First-principles data

wurtzite ZnS [P63mc]
functional: DFT-r2SCAN
in-plane (ab) electron effective mass: 0.22 m0
electron effective mass along [001]: 0.19 m0
lab value: electron mass = 0.28 m_e (experimental value quoted from Madelung's 1992 compilation)

sodium rhodium neptunium sulfide Na2Rh2NpS6 [C2/m]
functional: DFT-r2SCAN
electron effective mass along the b axis: 1.1 m0
effective mass m_n* for electrons 6° away from the a axis: 1.1 m0
conduction-band effective mass at 6° from the normal to the (001) plane: 3.0 m0